1T-SiTe2
functional: optB86b-vdW
calculated band gap: 0.00 eV

fergusonite NbLaO4 [C2/c]
functional: DFT-LDA
calculated band gap: 3.54 eV
experimental value: band gap = 4.35 eV (monoclinic fergusonite, powder, UV-vis diffuse reflectance)